compound, symmetry, theory, energy above hull [meV/atom], cohesive energy [eV/atom], density [g/cm³], formation energy with spin-orbit coupling [eV/atom], measured
Yb2O3, Ia-3, r2SCAN, 0.0, 5.98, 9.29, -3.517, "density = 9.2 g/cm³ (approximate), formation enthalpy = -1814 kJ/mol (powder, 298 K, combustion calorimetry)"